Calculated properties

Task: estimate the r²SCAN result for Re8CuSi5 in P4/mmm.
Answer: ΔEf -0.15 eV atom⁻¹

As measured, H3PO4 (P21/c) has a formation enthalpy of -1280 kJ/mol, or -1.66 eV/atom (298 K, thermochemical tables).
Q: What does HSE06 give for H3PO4 in P21/c?
A: The ΔEf is -1.60 eV atom⁻¹.